Computed values

tetragonal SrIn<sub>2</sub>Ag [P4/mmm, tetragonal] / PET-OMat-S (machine-learned potential) / elastic stiffness constant C<sub>44</sub> 22.62 GPa / Hill-averaged Poisson ratio 0.309 / longitudinal wave speed c<sub>L</sub> in a polycrystal 3.019 km s⁻¹ / polycrystalline shear wave velocity 1.587 km s⁻¹ / Debye temperature Θ<sub>D</sub> from the average sound velocity 177.3 K
rhombohedral InGaNAs [R3m, rhombohedral] / PET-OMat-S (machine-learned potential) / elastic stiffness constant C<sub>44</sub> 25.85 GPa / Hill-averaged Poisson ratio 0.397 / hardness (Vickers, empirical estimate) 2.223 GPa / longitudinal wave speed c<sub>L</sub> in a polycrystal 3.845 km s⁻¹ / polycrystalline shear wave velocity 1.591 km s⁻¹ / Debye temperature Θ<sub>D</sub> from the average sound velocity 199.0 K
rhombohedral ordered Ga<sub>0.5</sub>Al<sub>0.5</sub>Sb<sub>0.25</sub>As<sub>0.75</sub> [R3m, rhombohedral] / PET-MAD-S 1.6 (machine-learned potential) / elastic stiffness constant C<sub>44</sub> 32.63 GPa / maximum zone-centre vibrational frequency of the computational cell 365.1 1/cm / energy relative to the composition-weighted average of GaAlSb<sub>2</sub> and GaAlAs<sub>2</sub> in their R3m forms 26.53 meV per atom / Hill-averaged Poisson ratio 0.248 / hardness (Vickers, empirical estimate) 5.592 GPa / longitudinal wave speed c<sub>L</sub> in a polycrystal 4.904 km s⁻¹
GeSSe [P3m1] / DFT (LDA) / elastic stiffness constant C<sub>44</sub> 11.34 GPa / Hill-averaged Poisson ratio 0.279
trigonal TaTiMo [P3m1, trigonal] / EAM (force field) / elastic stiffness constant C<sub>44</sub> 55.24 GPa / Hill-averaged Poisson ratio 0.318 / longitudinal wave speed c<sub>L</sub> in a polycrystal 5.012 km s⁻¹ / polycrystalline shear wave velocity 2.588 km s⁻¹ / Debye temperature Θ<sub>D</sub> from the average sound velocity 334.8 K
tetragonal WGeSi [I4mm, tetragonal] / MACE-MPA-0 (machine-learned potential) / elastic stiffness constant C<sub>44</sub> 140.4 GPa / Hill-averaged Poisson ratio 0.216 / longitudinal wave speed c<sub>L</sub> in a polycrystal 6.149 km s⁻¹ / polycrystalline shear wave velocity 3.702 km s⁻¹ / Debye temperature Θ<sub>D</sub> from the average sound velocity 500.8 K
wurtzite CuI / PET-OMAD-S (machine-learned potential) / elastic stiffness constant C<sub>44</sub> 13.32 GPa / Hill-averaged Poisson ratio 0.356 / longitudinal wave speed c<sub>L</sub> in a polycrystal 3.399 km s⁻¹ / polycrystalline shear wave velocity 1.609 km s⁻¹ / Debye temperature Θ<sub>D</sub> from the average sound velocity 181.0 K [experiment: CuI (zincblende, F-43m): longitudinal speed of sound = 2.797 km/s (single crystal, 300 K, Hill average of single-crystal constants, ultrasonic pulse), Debye temperature = 181 K]
rock-salt ScSe [Fm-3m, cubic] / AM05 / elastic stiffness constant C<sub>44</sub> 22.70 GPa / Hill-averaged Poisson ratio 0.294 / longitudinal wave speed c<sub>L</sub> in a polycrystal 5.299 km s⁻¹ / polycrystalline shear wave velocity 2.863 km s⁻¹ / Debye temperature Θ<sub>D</sub> from the average sound velocity 352.5 K
trigonal TiAl [P-3m1, trigonal] / PET-OMAD-S (machine-learned potential) / elastic stiffness constant C<sub>44</sub> 60.20 GPa / Hill-averaged Poisson ratio 0.241 / longitudinal wave speed c<sub>L</sub> in a polycrystal 6.637 km s⁻¹ / polycrystalline shear wave velocity 3.879 km s⁻¹ / Debye temperature Θ<sub>D</sub> from the average sound velocity 504.2 K [experiment: TiAl (γ, P4/mmm): Poisson's ratio = 0.238]
tetragonal In<sub>2</sub>AlAs<sub>3</sub> [I-4m2, tetragonal] / PET-OMAD-S (machine-learned potential) / elastic stiffness constant C<sub>44</sub> 36.66 GPa / Hill-averaged Poisson ratio 0.294 / hardness (Vickers, empirical estimate) 4.142 GPa / longitudinal wave speed c<sub>L</sub> in a polycrystal 4.314 km s⁻¹ / polycrystalline shear wave velocity 2.328 km s⁻¹ / Debye temperature Θ<sub>D</sub> from the average sound velocity 260.1 K
rhombohedral CaMgGe<sub>2</sub>O<sub>6</sub> [R-3, rhombohedral] / PET-OMAD-S (machine-learned potential) / elastic stiffness constant C<sub>44</sub> 37.11 GPa / Hill-averaged Poisson ratio 0.254 / longitudinal wave speed c<sub>L</sub> in a polycrystal 6.932 km s⁻¹ / polycrystalline shear wave velocity 3.979 km s⁻¹ / Debye temperature Θ<sub>D</sub> from the average sound velocity 570.7 K
rhombohedral ordered Hg<sub>0.5</sub>Cd<sub>0.5</sub>Se [R3m, rhombohedral] / PET-OMAD-S (machine-learned potential) / elastic stiffness constant C<sub>44</sub> 12.54 GPa / Hill-averaged Poisson ratio 0.369 / longitudinal wave speed c<sub>L</sub> in a polycrystal 3.198 km s⁻¹ / polycrystalline shear wave velocity 1.457 km s⁻¹ / Debye temperature Θ<sub>D</sub> from the average sound velocity 160.2 K
delafossite LaCuO<sub>2</sub> / PET-OMAD-S (machine-learned potential) / elastic stiffness constant C<sub>44</sub> 8.41 GPa / Hill-averaged Poisson ratio 0.428 / longitudinal wave speed c<sub>L</sub> in a polycrystal 5.058 km s⁻¹ / polycrystalline shear wave velocity 1.795 km s⁻¹ / Debye temperature Θ<sub>D</sub> from the average sound velocity 231.6 K
scheelite-type BaWO<sub>4</sub> / PET-OMAD-S (machine-learned potential) / elastic stiffness constant C<sub>44</sub> 26.23 GPa / maximum zone-centre vibrational frequency of the computational cell 909.5 1/cm / Hill-averaged Poisson ratio 0.321 / longitudinal wave speed c<sub>L</sub> in a polycrystal 3.797 km s⁻¹ / polycrystalline shear wave velocity 1.950 km s⁻¹ / Debye temperature Θ<sub>D</sub> from the average sound velocity 255.2 K
cubic RhCuAl [F-43m, cubic] / DFT-PBEsol / elastic stiffness constant C<sub>44</sub> 5.94 GPa / intraband plasma frequency ω<sub>p</sub> (isotropic average) 5.375 eV / ⟨ρλ⟩ (orientational average) 10.97 10⁻¹⁶ Ω m² / Hill-averaged Poisson ratio 0.479 / longitudinal wave speed c<sub>L</sub> in a polycrystal 4.714 km s⁻¹ / polycrystalline shear wave velocity 0.947 km s⁻¹
rhombohedral ordered Ga<sub>0.5</sub>Al<sub>0.5</sub>As<sub>0.5</sub>Sb<sub>0.5</sub> [R3m, rhombohedral] / DFT-PBE (remark: doubtful) / elastic stiffness constant C<sub>44</sub> 28.41 GPa / Hill-averaged Poisson ratio 0.258 / hardness (Vickers, empirical estimate) 4.565 GPa / longitudinal wave speed c<sub>L</sub> in a polycrystal 4.533 km s⁻¹ / polycrystalline shear wave velocity 2.590 km s⁻¹ / Debye temperature Θ<sub>D</sub> from the average sound velocity 285.5 K
rhombohedral ordered InSe<sub>0.5</sub>S<sub>0.5</sub> [R3m, rhombohedral] / PET-OMAD-S+D3(BJ) (machine-learned potential) / elastic stiffness constant C<sub>44</sub> 18.13 GPa / Hill-averaged Poisson ratio 0.278
hexagonal diamond Si, at 8 gigapascals / DFT-PBEsol / elastic stiffness constant C<sub>44</sub> 44.80 GPa / Hill-averaged Poisson ratio 0.292 / longitudinal wave speed c<sub>L</sub> in a polycrystal 9.092 km s⁻¹ / polycrystalline shear wave velocity 4.926 km s⁻¹ / Debye temperature Θ<sub>D</sub> from the average sound velocity 617.6 K [experiment: Si (Fd-3m) at ambient pressure: Poisson's ratio = 0.279, transverse speed of sound = 5.35 km/s (298 K, isotropic average from elastic moduli); Si (diamond structure, Fd-3m) at ambient pressure: longitudinal speed of sound = 8433 m/s; Si (diamond, Fd-3m) at ambient pressure: Debye temperature = 650 K (0 K)]
scheelite-type NaO<sub>4</sub>I / PET-OMAD-S (machine-learned potential) / elastic stiffness constant C<sub>44</sub> 10.10 GPa / Hill-averaged Poisson ratio 0.315 / longitudinal wave speed c<sub>L</sub> in a polycrystal 3.267 km s⁻¹ / polycrystalline shear wave velocity 1.699 km s⁻¹ / Debye temperature Θ<sub>D</sub> from the average sound velocity 232.5 K
tetragonal AgMo<sub>3</sub> [P4/mmm, tetragonal] / PET-OMAD-S (machine-learned potential) / elastic stiffness constant C<sub>44</sub> 86.28 GPa / Hill-averaged Poisson ratio 0.371 / longitudinal wave speed c<sub>L</sub> in a polycrystal 5.124 km s⁻¹ / polycrystalline shear wave velocity 2.323 km s⁻¹ / Debye temperature Θ<sub>D</sub> from the average sound velocity 311.1 K
hcp Hf [P6<sub>3</sub>/mmc, hexagonal], at 4.5 gigapascals / PET-OMAD-S (machine-learned potential) / elastic stiffness constant C<sub>44</sub> 43.07 GPa / Hill-averaged Poisson ratio 0.310 / longitudinal wave speed c<sub>L</sub> in a polycrystal 3.502 km s⁻¹ / polycrystalline shear wave velocity 1.838 km s⁻¹ / Debye temperature Θ<sub>D</sub> from the average sound velocity 222.6 K [experiment: Hf (P63/mmc) at ambient pressure: longitudinal speed of sound = 3.86 km/s (ultrasonic), Debye temperature = 252 K (low-temperature value); Hf (hcp, P63/mmc) at ambient pressure: Poisson's ratio = 0.26 (298 K), transverse speed of sound = 2000 m/s; Hf (hexagonal, P63/mmc) at ambient pressure: C44 = 55.7 GPa (single crystal, 293 K)]
CoPtNi [P3m1] / EAM (force field) / elastic stiffness constant C<sub>44</sub> 53.79 GPa
ilmenite-type ZnTiO3 [R-3] / PET-OMAD-S (machine-learned potential) / elastic stiffness constant C<sub>44</sub> 35.27 GPa / Hill-averaged Poisson ratio 0.366 / longitudinal wave speed c<sub>L</sub> in a polycrystal 6.987 km s⁻¹ / polycrystalline shear wave velocity 3.211 km s⁻¹ / Debye temperature Θ<sub>D</sub> from the average sound velocity 496.2 K
cubic VCoSi [F-43m, cubic] / DFT-PBEsol / elastic stiffness constant C<sub>44</sub> 118.2 GPa / Hill-averaged Poisson ratio 0.272 / longitudinal wave speed c<sub>L</sub> in a polycrystal 7.771 km s⁻¹ / polycrystalline shear wave velocity 4.347 km s⁻¹ / Debye temperature Θ<sub>D</sub> from the average sound velocity 615.2 K
tetragonal SrPd<sub>2</sub>P<sub>2</sub> [I4/mmm, tetragonal] / PET-OMAD-S (machine-learned potential) / elastic stiffness constant C<sub>44</sub> 65.23 GPa / Hill-averaged Poisson ratio 0.296 / longitudinal wave speed c<sub>L</sub> in a polycrystal 5.124 km s⁻¹ / polycrystalline shear wave velocity 2.760 km s⁻¹ / Debye temperature Θ<sub>D</sub> from the average sound velocity 355.7 K [experiment: Debye temperature = 302 K (single crystal, calorimetric, relaxation calorimetry)]
Al [Fm-3m] / DFT-PBEsol / elastic stiffness constant C<sub>44</sub> 39.52 GPa / intraband plasma frequency ω<sub>p</sub> (isotropic average) 12.45 eV / ⟨ρλ⟩ (orientational average) 5.008 10⁻¹⁶ Ω m² / Hill-averaged Poisson ratio 0.314 / longitudinal wave speed c<sub>L</sub> in a polycrystal 6.845 km s⁻¹ / polycrystalline shear wave velocity 3.567 km s⁻¹ [experiment: C44 = 28 GPa (single crystal, 300 K), plasma energy = 14.98 eV, product of resistivity and mean free path = 7.6 10⁻¹⁶ Ω m² (single crystal, by Fuchs' model, residual resistivity against thickness), Poisson's ratio = 0.35 (fcc), longitudinal speed of sound = 6.4 km/s (plate (bulk) velocity), transverse speed of sound = 3040 m/s, or 3.04 km/s (298 K, rolled)]
hexagonal PtSb [P6<sub>3</sub>/mmc, hexagonal], constrained to the NiSb lattice / MACE-MPA-0 (machine-learned potential) / elastic stiffness constant C<sub>44</sub> 74.79 GPa / Hill-averaged Poisson ratio 0.416
trigonal TiNbB [P3m1, trigonal] / PET-MAD-S 1.6 (machine-learned potential) / elastic stiffness constant C<sub>44</sub> 41.36 GPa / Hill-averaged Poisson ratio 0.313 / longitudinal wave speed c<sub>L</sub> in a polycrystal 6.168 km s⁻¹ / polycrystalline shear wave velocity 3.217 km s⁻¹ / Debye temperature Θ<sub>D</sub> from the average sound velocity 440.9 K
trigonal AlWCN [P3m1, trigonal] / PET-OMAD-S (machine-learned potential) / elastic stiffness constant C<sub>44</sub> 24.99 GPa / Hill-averaged Poisson ratio 0.390 / longitudinal wave speed c<sub>L</sub> in a polycrystal 5.835 km s⁻¹ / polycrystalline shear wave velocity 2.477 km s⁻¹ / Debye temperature Θ<sub>D</sub> from the average sound velocity 367.1 K
cubic Na [Im-3m, cubic] / AM05 / elastic stiffness constant C<sub>44</sub> 6.17 GPa / intraband plasma frequency ω<sub>p</sub> (isotropic average) 5.952 eV / ⟨ρλ⟩ (orientational average) 14.23 10⁻¹⁶ Ω m² / Hill-averaged Poisson ratio 0.336 [experiment: C44 = 4.2 GPa (300 K), plasma energy = 5.91 eV (from optical plasma edge, core polarisation neglected), Poisson's ratio = 0.342 (bcc)]
tetragonal PtAl<sub>4</sub> [I4/mmm, tetragonal] / PET-OMAD-S (machine-learned potential) / elastic stiffness constant C<sub>44</sub> 40.26 GPa / Hill-averaged Poisson ratio 0.320 / longitudinal wave speed c<sub>L</sub> in a polycrystal 4.884 km s⁻¹ / polycrystalline shear wave velocity 2.514 km s⁻¹ / Debye temperature Θ<sub>D</sub> from the average sound velocity 336.8 K
Mg3Sb2 [P-3m1], at 2 GPa / PET-OMAD-S (machine-learned potential) / elastic stiffness constant C<sub>44</sub> 22.03 GPa / Hill-averaged Poisson ratio 0.312 / longitudinal wave speed c<sub>L</sub> in a polycrystal 4.287 km s⁻¹ / polycrystalline shear wave velocity 2.243 km s⁻¹ / Debye temperature Θ<sub>D</sub> from the average sound velocity 256.7 K [experiment: Mg3Sb2 (P-3m1) at ambient pressure: longitudinal speed of sound = 3.794 km/s (polycrystal, resonant ultrasound spectroscopy), transverse speed of sound = 1.984 km/s (polycrystal, resonant ultrasound spectroscopy), Debye temperature = 241 K (single crystal, calorimetric, T^3 term of low-temperature heat capacity)]